Experiments find that NaC (I41/acd, Z = 16, diffraction) has a conventional cell volume of 579.9 Å³.
Experiment gives LaNi5 (CaCu5 type, P6/mmm, 6 atoms per cell) a conventional cell volume of 86.53 Å³.
Experiment gives GaAs (cubic, F-43m, Z = 4) a conventional cell volume of 180.7 Å³.
Experiments find that UH6C5O6 (P21/c, 72 atoms per cell, 298 K, diffraction) has a conventional cell volume of 793.9 Å³.
Experiment gives CuH12C3SN2O9 (P-1, 56 atoms per cell, 120 K, diffraction) a conventional cell volume of 517.2 Å³.
Experiment gives CuCl (γ, zinc blende, F-43m, Z = 4, 298 K) a conventional cell volume of 159.2 Å³.
Experiment gives Eu3RuO7 (Pna21, Z = 8, 150 K, diffraction) a conventional cell volume of 1154 Å³.
Experiments find that Ba4Cu3Ge20 (Pm-3n, Z = 2, diffraction) has a conventional cell volume of 1217 Å³.
Experiments find that Na3Sr3GaAs4 (P63mc, Z = 2, diffraction) has a conventional cell volume of 601.4 Å³.
Experiments find that ScGa3 (Pm-3m, Z = 1, diffraction) has a conventional cell volume of 68.67 Å³.
Experiments find that H2C4N3ClOF6 (P-1, 34 atoms per cell, 296 K, diffraction) has a conventional cell volume of 448.7 Å³.
Experiments find that PrBi (NaCl type, Fm-3m, Z = 4, 298 K) has a conventional cell volume of 269.6 Å³.
Experiments find that NbC (cubic, Fm-3m, Z = 4, X-ray diffraction) has a conventional cell volume of 88.84 Å³.
Experiments find that PuOBr (P4/nmm, Z = 2) has a conventional cell volume of 121.7 Å³.
Experiment gives Sr2VO4 (K2NiF4 type, I4/mmm, 14 atoms per cell, 200 K, neutron powder diffraction) a conventional cell volume of 185 Å³.
Experiment gives AgCe3GeS7 (hexagonal, P63, Z = 2) a conventional cell volume of 519.9 Å³.
Experiment gives BaAlBO3F2 (P-62c, Z = 2, single crystal, 296 K, single-crystal X-ray diffraction) a conventional cell volume of 194.6 Å³.
Experiments find that Li2CuO2 (Immm, 10 atoms per cell, diffraction) has a conventional cell volume of 96.2 Å³.
Experiments find that MnO (P63mc, 4 atoms per cell, diffraction) has a conventional cell volume of 53.02 Å³.
Experiments find that EuRh2As2 (tetragonal ThCr2Si2 type, I4/mmm, Z = 2, single crystal, 298 K, X-ray diffraction) has a conventional cell volume of 187.6 Å³.
Experiment gives HgBa2CaCu2O6 (tetragonal, P4/mmm, 12 atoms per cell, Tc 123 K) a conventional cell volume of 188.5 Å³.
Experiment gives V5SiB2 (I4/mcm, Z = 4, diffraction) a conventional cell volume of 364.2 Å³.
Experiments find that Zr (β, bcc, Im-3m, 2 atoms per cell, above 840 C) has a conventional cell volume of 47.05 Å³.
Experiment gives NbH2 (Fm-3m, Z = 4, diffraction) a conventional cell volume of 95.01 Å³.